Simulation summary

compound & space group & theory & average volume per atom [A^3/atom] & lab value \\
\hline
K2EuSiSe5 & P21/c & vdW-DF-cx & 27.7 & volume = 28.44 Å³/atom (171 K, diffraction) \\